When hexagonal V6ZrGe6 (P6/mmm) is calculated with DFT-r2SCAN, the average QTAIM charge of Zr is 1.51 e, the average QTAIM charge of V is 0.68 e and the average QTAIM charge of Ge is -0.93 e.
We ran DFT-r2SCAN on hexagonal In3Ag2NiY3 (P-62m) and found that its interband ε_2 at 3 eV is 14 and its interband ε_2 at 5 eV is 6.5.
When monoclinic Mn6Zn3O16 (P2_1) is calculated with r2SCAN+U, the m*_DOS (electrons) is 9.6 mₑ, the effective density of states for electrons at T = 300 K is 7.5e+20 cm⁻³, the energy difference from the first conduction band to the next with the same spin is 0.00 eV, the separation between the spin-up and spin-down conduction band minima is 2.44 eV, the hole effective mass m_p* is 12 mₑ and the density of states effective mass of holes is 6.7 mₑ.
In the lab, Cu2P2O7 (C2/c) shows a Curie-Weiss temperature of -61 K (from the magnetic susceptibility, on a powder). When β-Cu2P2O7 (C2/m) is calculated with r2SCAN+U, the paramagnetic Curie temperature θ_p is -47 K.
We ran r2SCAN with HSE06 band edges on the K_Zr defect in rhombohedral K2ZrB2O6 (R-3m) (optimal growth conditions for forming the defect) (remark: further charges may be stable) and found that its E_form at the VBM (q = -2) is 7.31 eV and its E_form at the VBM (q = -3) is 9.64 eV.
Experiment gives Ni0.5Pt0.5 (alloy, Fm-3m) a saturation moment per atom of 0.22 μB (average moment per atom). When NiPt (Cmmm) is calculated with r2SCAN+SOC, the spin-only magnetisation is 0.52 T.
When YbMnO4 (I41/amd) is calculated with r2SCAN+U, the magnitude of e²qQ/h at the O site is 4.89 MHz and the highest pure quadrupole resonance frequency of oxygen is 1.45 MHz.
We ran r2SCAN with HSE06 band edges on Fe vacancy in Fe3Al2Si3 (P-1) (site 2i at 0.36 0.03 0.23, in the growth that favours it most) and found that its ΔH_f (E_F = E_VBM + E_g/2) is 1.12 eV.